DFT results

When Ag8Zn4In in #12 is calculated with r²SCAN, the mean atomic volume is 16.6 Å^3/atom.

We ran EAM (force field) on Fe2CoNi5 in Pmmm and found that its mean atomic volume is 11.1 Å^3/atom.

When B2 YCd in #221 is calculated with PBEsol, the mean atomic volume is 25.1 Å^3/atom. Measurements on it find a volume of 25.72 Å³/atom (diffraction).

When fcc Cu is calculated with r²SCAN, the mean atomic volume is 11.4 Å^3/atom. Measurements on Cu (Fm-3m) find a volume of 11.81 Å³/atom (diffraction).

When In2Ga3P4As in Imm2 is calculated with PBEsol, the mean atomic volume is 22.6 Å^3/atom.

When SrMg4Sc in #216 (+1.6% uniaxial strain along [110]) is calculated with PBEsol, the mean atomic volume is 26.5 Å^3/atom.

We ran r²SCAN on CaSn3O7 in #2 and found that its mean atomic volume is 12.8 Å^3/atom.

When HfZrSi in #194 is calculated with HSE06, the mean atomic volume is 18.5 Å^3/atom.

We ran r²SCAN on LaRhCuGaSn in P4/nmm and found that its mean atomic volume is 20.2 Å^3/atom.

We ran vdW-DF on InScB2N4 in #156 and found that its mean atomic volume is 10.8 Å^3/atom.

When Sr2Pd3In in #166 is calculated with r²SCAN, the mean atomic volume is 21.9 Å^3/atom.

We ran r²SCAN on SrScS2F in P4/mmm and found that its mean atomic volume is 20.7 Å^3/atom.